Calculated properties

- TiCuGaAl [Pmmm, orthorhombic]: HSE theoretical band gap 0.00 eV
- ScTe₄ [P4/mcc, tetragonal]: r2SCAN+rVV10 volume 31.2 Å³ per atom
- Ba2(BO3)Br [P-3m1]: r²SCAN vibrational free energy (50 K) 65 meV/atom, vibrational free energy (100 K) 61 meV/atom, vibrational free energy (200 K) 44 meV/atom, vibrational free energy (298 K) 19 meV/atom, vibrational free energy (600 K) -95 meV/atom, vibrational free energy (1000 K) -300 meV/atom
- Y3O4Br [Cmcm], interstitial Br: r2SCAN with HSE06 band edges zero phonon line (electron capture at charge 0) 3.37 eV, relaxation energy (electron capture at charge 0) 1.20 eV, mean phonon energy (electron capture at charge 0) 44 meV, lower bound on the Huang Rhys factor (electron capture at charge 0) 27.1, classical barrier to nonradiative capture (electron capture at charge 0) 0.99 eV, emission peak if radiative (electron capture at charge 0) 2.18 eV
- Hf₄C₂BiS [P6̄m2, hexagonal]: r²SCAN states at the Fermi level 0.28 per eV per atom
- La₁₀Ga₃Bi₃ [P6̄2m, hexagonal]: r²SCAN net moment 0.00 μB per atom
- C₁₅H₁₂ClNO₅ [P1̄, triclinic]: r2SCAN+rVV10 mean Bader basin volume (C) 9.8 Å³, mean Bader basin volume (H) 5.6 Å³, mean Bader basin volume (O) 17.0 Å³, mean Bader basin volume (N) 6.8 Å³, mean Bader basin volume (Cl) 26.9 Å³
- RuSe2 [Pa-3]: r²SCAN electron Frohlich coupling 0.143, electron polaron binding 5.1 meV, electron polaron mass 0.33 m_e, hole Frohlich coupling 0.281, hole polaron binding 10 meV, hole polaron mass 1.3 m_e
- KV3O8 [P21/m]: HSE theoretical least direct gap 3.62 eV, theoretical band gap with spin-orbit coupling 3.46 eV [experiment: smallest direct gap 2.23 eV (powder, diffuse reflectance), band gap 1.91 eV (powder, diffuse reflectance)]
- Zr₆PtO [P1̄, triclinic]: r²SCAN (remark: metallic, and in good metals electrons carry most of the heat) bulk over shear modulus 2.32, longitudinal sound speed 4.71 km/s, transverse sound speed 2.46 km/s, mean sound speed 2.76 km/s, Debye temperature 305 K, minimum lattice thermal conductivity 0.74 W/(m K)
- K2NiAs2 [Cmcm], holes: HSE06+SOC Seebeck coefficient at 300 K (doping 1e+18 per cm³) 704 μV/K, Seebeck coefficient at 300 K (doping 1e+19 per cm³) 506 μV/K, Seebeck coefficient at 300 K (doping 1e+20 per cm³) 306 μV/K, Seebeck coefficient at 300 K (doping 1e+21 per cm³) 93 μV/K
- Fr₂CaZn₃F₁₂ [R3̄m, rhombohedral]: r²SCAN volume 16.4 Å³ per atom